At the r2SCAN+rVV10 level, amorphous Ga–Ge–Se (26 at.% Ga, 20 at.% Ge and 54 at.% Se) (remark: a learned potential made the glass) shows a dielectric constant (electronic part) of 8.75 and a static dielectric constant κ of 16.6. At the r2SCAN meta-GGA level, RbNdSi(CN2)4 (space group #82) shows a DOS effective mass m_d* of the conduction band of 4.9 m_e, a N_c at 300 K of 2.7e+20 cm⁻³, an energy separation to the next conduction band of 0.46 eV, a m_h* of 4.2 m_e, a hole DOS mass m_dh of 6.3 m_e and a VB effective density of states at 300 K of 4e+20 cm⁻³. According to HSE06 hybrid DFT, the calcium bismuth selenide Ca2Bi2Se5 (space group #164) has a calculated single-layer band gap of 2.00 eV. According to PBEsol+D3, barium tetrafluorostannate (BaSnF4) (space group #38) has a bulk modulus of 49 GPa. According to r2SCAN meta-GGA, intermetallic NdNi2Al3 (space group #191) has a phonon contribution to the Helmholtz free energy (T = 50 K) of 38 meV/atom, a phonon contribution to the Helmholtz free energy (T = 100 K) of 35 meV/atom, a phonon contribution to the Helmholtz free energy (T = 200 K) of 19 meV/atom, a phonon contribution to the Helmholtz free energy (T = 298 K) of -6 meV/atom, a phonon contribution to the Helmholtz free energy (T = 600 K) of -127 meV/atom and a phonon contribution to the Helmholtz free energy (T = 1000 K) of -345 meV/atom. According to DFT-LDA, a neutral Se vacancy defect (next to 1 Pb and 5 Sn) in lead tin selenide PbSn4Se5 (space group #12) (30-atom host supercell, chemical potentials taken from the elemental phases) (remark: doubtful: it includes the strain energy of another functional's geometry) has a defect formation enthalpy ΔH_f of 2.50 eV. At the vdW-DF-C09 level, PdSn4 (space group Ccce) (+2% uniaxial strain along [100]) shows a cell volume per atom of 24.5 Å³ per atom. Experiment gives unstrained PdSn4 (Ccce) a volume of 23.55 Å³/atom (diffraction). According to r2SCAN+U, the strontium cobalt ruthenium oxide Sr3Co2RuO9 (space group #1) has a Sr 4d contribution to N(E_F) in states per eV per Sr atom of 0.062, a Co 3d contribution to N(E_F) in states per eV per Co atom of 0.072, a Ru 4d contribution to N(E_F) in states per eV per Ru atom of 2.07 and an O 2p contribution to N(E_F) in states per eV per O atom of 0.37. According to DFT (PBEsol), the rubidium cadmium arsenide RbCdAs (space group #129) has an isotropic shear modulus μ (Hill approximation) of 15.43 GPa, an isotropic Young's modulus in the Voigt–Reuss–Hill (VRH) scheme of 38.57 GPa, an elastic stiffness c11 of 62.94 GPa, an elastic stiffness c12 of 11.79 GPa, an elastic stiffness c13 of 14.32 GPa and an elastic stiffness c33 of 33.29 GPa. According to r2SCAN+rVV10, BaAgTe2Se4 (space group #121) has a (ρλ)_max (worst transport axis) of 63.1 ×10⁻¹⁶ Ω m². At the r2SCAN with HSE06 band edges level, a P vacancy defect in potassium zinc phosphide KZn4P3 (space group #166) (crystallographic site 6c, frac. coords. [0, 0, 0.27]) (remark: further charges may be stable) shows a trap level E_t − E_v (+1/0) of 1.19 eV and a trap depth E_c − E_t (+1/0) of 0.01 eV. According to r2SCAN+rVV10, C4H6CuO5 (space group #31) has a depth of the other spin channel's band edge below the valence band maximum of 0.05 eV and an absolute difference between majority- and minority-spin CBM energies of 2.45 eV. According to PBEsol0, GaAl2P2N (space group #44) has a calculated direct band gap of 2.266 eV. At the r2SCAN meta-GGA level, 2H-silver gallium oxide (T = 300 K) shows a lattice component of thermal conductivity (κ_l) of 23 W m⁻¹ K⁻¹, a lattice thermal conductivity κ_l in the absence of isotopic disorder of 24 W m⁻¹ K⁻¹, a lattice thermal conductivity at a grain size of 100 nm of 15 W m⁻¹ K⁻¹, a lattice contribution to the thermal diffusivity of 8.5 mm²/s, an isochoric heat capacity Cv of 2.75 MJ/(m³ K) and a C_v-weighted anharmonic phonon linewidth as % of frequency of 1.5. According to r2SCAN + spin-orbit coupling, holes in CsLiN2H4S2O6 (space group P-1) (remark: The holes are so heavy that they may hop rather than move in bands, which the calculation assumes) has a peak relaxation-time-normalized power factor at 300 K of 4.8 ×10¹⁰ W/(m K² s), a peak relaxation-time-normalized power factor at 600 K of 5.8 ×10¹⁰ W/(m K² s) and a peak relaxation-time-normalized power factor at 900 K of 5.6 ×10¹⁰ W/(m K² s). According to HISS, the (100) face of intermetallic FeIrPt6 (space group #139) (film thickness 7.7 Å) (remark: doubtful: it includes the strain energy of another functional's geometry) has a surface energy per unit area of 2.39 J/m^2.